Calculated properties

At the r2SCAN+rVV10 level, rhombohedral Mo3Se3S [No. 148] shows an average volume per atom of 21 Å³/atom. According to PBE, CsK4CuO3 [P4/mmm] has an average volume per atom of 24 Å³/atom. At the HSE06 level, hexagonal BaThF6 (barium thorium fluoride) [No. 187] shows an average volume per atom of 15 Å³/atom. At the LDA level, tetragonal TiAgGa2 intermetallic [No. 123] shows an average volume per atom of 15 Å³/atom. According to r2SCAN, monoclinic NaVWO6 (sodium vanadium tungsten oxide) [No. 11] has an average volume per atom of 13 Å³/atom. At the LDA level, cubic CsI (cesium iodide) [No. 225] shows an average volume per atom of 52 Å³/atom. As measured, CsI (Pm-3m) has a volume of 47.62 Å³/atom (diffraction). At the r2SCAN level, hexagonal ZrNi2Al3 intermetallic [No. 191] shows an average volume per atom of 15 Å³/atom. According to LDA, trigonal YScGaN3 (yttrium scandium gallium nitride) [No. 156] has an average volume per atom of 11 Å³/atom.